With r²SCAN, we obtain for HfTiO4 (space group I-4m2) a ΔHf of -3.52 eV per atom. In experiments on HfTiO4 (orthorhombic alpha-PbO2 type, disordered, Pbcn), the formation enthalpy is -2034 kJ/mol, or -3.513 eV/atom (powder, 298 K, oxide-melt solution calorimetry with tabulated oxide enthalpies).

Calculations on LaY₃P₄ (space group Cmmm) with r²SCAN yield an ε1 at 633 nm of 8.1 and an absorptive part ε2 of the complex permittivity for 633 nm light of 9.5.

With r2SCAN with HSE06 band edges, we obtain for Mg on Dy's site in Dy2OS2 (space group P21/c) (site 4e at 0.08 0.14 0.32) (remark: further charges may be stable; 4f levels left out) a (0/1-) defect level above the top of the valence band of 0.36 eV and a (0/1-) defect level below the bottom of the conduction band of 3.18 eV.

With r2SCAN+U, we obtain for CuMg₆ZnO₈ (space group P4/mmm) a formation energy relative to the convex hull of 39 meV/atom and a crystal density of 4.46 g/cm³.

Calculations on C₁₀H₁₂CuN₈O (space group P1̄) with HSE yield a maximum magnitude of the atomic-sphere moment μ(Cu) of 0.69 μ_B.

With r²SCAN, we obtain for K₂U₂O₇ (space group Imma) a 2p orbital population per O atom (occupied states) of 4.6 and a normalized first moment of the occupied O 2p projected density of states about the VBM of -2.13 eV.

Calculations on Co at the Hf position in K₂HfH₆ (space group P6̄2m) with HSE (remark: further charges may be stable) yield a (0/1-) defect level above the top of the valence band of 3.10 eV, a (0/1-) defect level below the bottom of the conduction band of 1.79 eV, a (1-/2-) defect level above the top of the valence band of 4.63 eV and a (1-/2-) defect level below the bottom of the conduction band of 0.26 eV.

With r²SCAN, we obtain for D019 LaAl₃ (remark: without LO-TO splitting) a highest Γ-point phonon frequency of 330 cm-1.

With r2SCAN+rVV10, we obtain for Ca₂Pd₃Bi₄ (space group I4/mmm) a spectral width of the hyperbolic regime of 0.00 eV and an avg. Im ε_inter for λ from 800 to 2500 nm of 39.

Calculations on Y₂Pd₃AuSi₄ (space group P4̄m2) with r²SCAN yield an electronic density of states N(EF) with SO coupling of 0.34 per eV per atom.

Calculations on Ca₃GaAs₃ (space group Pnma) with HSE06 + spin-orbit coupling yield an intrinsic Seebeck coefficient along the a axis at 600 K of -255 uV/K, an intrinsic Seebeck coefficient along the a axis at 900 K of -170 uV/K, an undoped b-axis Seebeck coefficient at 600 K of -470 uV/K, an undoped b-axis Seebeck coefficient at 900 K of -404 uV/K, a Seebeck tensor component Scc at 600 K without doping of 670 uV/K and a Seebeck tensor component Scc at 900 K without doping of 496 uV/K.

With r²SCAN, we obtain for DyNi₂B₂ (space group C2/c) a Vzz at the Ni nucleus of -2.49 ×10²¹ V/m², a ηQ(Ni) of 0.81, an absolute value of eQV_zz/h at the nickel nucleus of 9.76 MHz, a frequency of the uppermost Ni NQR line of 5.39 MHz, a Vzz at the B nucleus of 0.83 ×10²¹ V/m² and a ηQ(B) of 0.58.